Computed values

Q: What does DFT (r2SCAN) give for tetragonal WCr2Ga (P4/mmm, No. 123)?
A: The main component Vzz of the EFG tensor at Ga is -3.51 ×10²¹ V/m², the η of the EFG at Ga is 0.00, the size of the Ga NMR quadrupolar coupling CQ is 14.5 MHz and the highest Ga NQR frequency is 7.26 MHz.

Q: What does r²SCAN+rVV10 give for orthorhombic Rb2LiTaSe4 (Fddd, No. 70)?
A: The nearest-neighbour Ta–Se distance is 2.40 Å, the nearest-neighbour Li–Se distance is 2.56 Å and the nearest-neighbour Rb–Se distance is 3.57 Å.

Q: What does r²SCAN+U shifted to the HSE06 gap give for NaIn2VF6 (R-3m)?
A: The n∞ is 1.78, the ε∞ is 3.15, the index of refraction at 589 nm is 1.82, the Δn(λ → ∞) is 0.012, the optical birefringence at 589 nm is 0.012 and the reciprocal dispersive power is 27.

Task: estimate the r²SCAN+SOC result for monoclinic La3SbO3 (C2/m, No. 12) (remark: The undoped crystal's own electrons and holes change the coefficient by 10 μV/K or more up to 10¹⁸ per cm³ at 900 K, and the second set's often at heavier doping and lower temperature too. Those values hang on the gap, and on giving electrons and holes the same relaxation time. r2SCAN usually makes a gap too narrow. HSE06 gives these bands a gap of 1.26 eV).
Answer: intrinsic Seebeck coefficient at 600 K 559 uV/K and intrinsic Seebeck coefficient at 900 K 452 uV/K

Task: estimate the vdW-DF-cx result for BaGe4O9 (P321) (+1.6% biaxial strain in the (11-20) plane).
Answer: calculated Eg 3.3 eV

Task: estimate the DFT (LDA) result for trigonal TaMoSi2C4 (P3m1, No. 156).
Answer: mean density of states in a window of roughly ±0.2 eV centred on EF 0.408 states/eV per atom

Task: estimate the DFT (r2SCAN) result for the inner-shell 2p electrons of Ga atoms in cubic ScMgPdGa (F-43m, No. 216) (reference: gallium, in space group 64).
Answer: XPS binding energy referenced to EF 1115.93 eV, ΔBE -0.47 eV, initial-state CLS -0.30 eV and BE shift due to core-hole screening -0.17 eV

Q: What does hybrid DFT (HSE06) give for tetragonal Ca2Au7In (P-4m2, No. 115)?
A: The calculated Eg is 0.0 eV.

Measurements on CuCr2O4 (I41/amd) find an ordered moment of 0.85 μB (for Cu, at 2 K, by neutron diffraction, on a powder) and an ordered moment of 2.61 μB (for Cr, the total of its ferrimagnetic and antiferromagnetic components, at 2 K, by neutron diffraction, on a powder).
Task: estimate the r²SCAN+U result for tetragonal copper chromite (I41/amd, No. 141).
Answer: local magnetic moment on Cu -0.58 μ_B, local magnetic moment on Cr 2.40 μ_B and local magnetic moment on O -0.05 μ_B

Q: What does DFT (r2SCAN) give for ZrMn6Al6 (Imm2)?
A: The compression modulus is 99 GPa.

Q: What does r²SCAN+rVV10 give for cubic LiZn (100) on cubic PbS (100)?
A: The minimum atom–atom distance between film and substrate is 2.37 Å.

Task: estimate the r²SCAN+rVV10 result for orthorhombic BaCaMgAs2 (Cmc21, No. 36) (calculated at 300 K).
Answer: κL,a 3.0 W/(m K), κL,b 1.9 W/(m K) and κL along c 2.1 W/(m K)

Task: estimate the r²SCAN+U result for Cu2Co(AsO4)2 (P-1).
Answer: ΔE_hull 32 meV/atom and volumetric mass density 4.98 g/cm3

Q: What does r²SCAN+rVV10 give for monoclinic Nb2Se3 (10-1) on cubic NaF (100) (remark: this method failed a lab check: work of separation)?
A: The W_sep is 0.313 J m⁻².

Q: What does r²SCAN+rVV10 give for monoclinic NaSnSi3P4 (C2/m, No. 12)?
A: The mean atomic volume is 22 Å^3/atom.

Q: What does DFT (r2SCAN) give for the inner-shell 3d electrons of In atoms in cubic In4Sb3As (P-43m, No. 215) (reference: indium, in space group 139)?
A: The XPS binding energy referenced to EF is 444.04 eV, the ΔBE is 0.14 eV, the initial-state CLS is -0.12 eV and the BE shift due to core-hole screening is 0.26 eV.